DFT results

| Crystal | Symmetry | System | Theory | Result | experimental value |
|---|---|---|---|---|---|
| Cu2Ge4SiSe7 | Imm2 | - | r²SCAN | average effective mass of the heavier carrier 0.45 m_0 | - |
| vanadium(III) oxyfluoride (VOF) | No. 31 | transition: Curie | PBE+U fit to orders, mean field | mean-field Curie temperature from energy mapping 392 K | - |
| Hf2TiN | Amm2 | - | PBEsol, quasi-harmonic to first order | average linear thermal expansion coefficient at 300 K (PBEsol) 5.8 ppm/K; mean linear CTE (300–1000 K, PBEsol) 6.3 ppm/K; Grüneisen γ (PBEsol, 300 K) 1.13 | - |
| SnGe$_4$STe$_4$(11-20) surface | No. 160 | 4.2 Å thick film | GGA-PBE | CBM depth below vacuum 3.9 eV | - |
| RbTi2(PO4)3 | R-3c | - | r2SCAN+rVV10 | atomic volume 13 Å³/atom | volume 12.97 Å³/atom (295 K, diffraction) |
| orthorhombic cesium tin bromide | No. 62 | - | HSE | calculated minimum direct band gap 1.19 eV; calculated fundamental gap including spin–orbit effects 0.87 eV | - |
| TlIn5S8 | C2/m | - | r2SCAN+rVV10 | minimum optical vibrational frequency -21 1/cm; maximum zone-center phonon frequency with LO-TO splitting 365 1/cm | - |
| TlSbSe2 | C2/c | - | HSE | calculated electronic band gap 1.2 eV | TlSbSe2 (monoclinic, P21): band gap 0.82 eV (single crystal) |